{"formula": "ZrRh3B", "sg": "Pm-3m", "case": "electron carriers", "xc": "r2SCAN+SOC", "remark": "The undoped crystal's own electrons and holes change the coefficient by 10 μV/K or more up to 10²⁰ per cm³ at 300 K, up to 10²⁰ at 600 K and up to 10²⁰ at 900 K, and the second set's often at heavier doping and lower temperature too. Those values, of which some even have their sign reversed, hang on the overlap, and on giving electrons and holes the same relaxation time. r2SCAN can close a real gap. HSE06 gives these bands no gap", "Seebeck coefficient S at T = 300 K and doping concentration 1e+18 cm⁻³ [μV K⁻¹]": -11, "Seebeck coefficient S at T = 300 K and doping concentration 1e+19 cm⁻³ [μV K⁻¹]": -11, "Seebeck coefficient S at T = 300 K and doping concentration 1e+20 cm⁻³ [μV K⁻¹]": -14, "Seebeck coefficient S at T = 300 K and doping concentration 1e+21 cm⁻³ [μV K⁻¹]": -22}
{"formula": "omega-titanium", "case": "uniaxially strained by +1.5% along [0001], zero transverse strain", "xc": "HSEsol", "theoretical bandgap [eV]": 0.00, "experiment": "unstrained Ti (P63/mmc): band gap 0 eV (a metal, no gap)"}
{"formula": "LaH2I", "sg": "P-3m1", "xc": "r2SCAN+rVV10", "N_v at 300 K [cm^-3]": 7.7e+19, "energy separation ΔE to the next valence band [eV]": 0.42}
{"formula": "PNO", "sg": "Cc", "case": "ε_biax = +3% in the (001) plane", "xc": "r2SCAN+D3(BJ)", "theoretical bandgap [eV]": 5.68}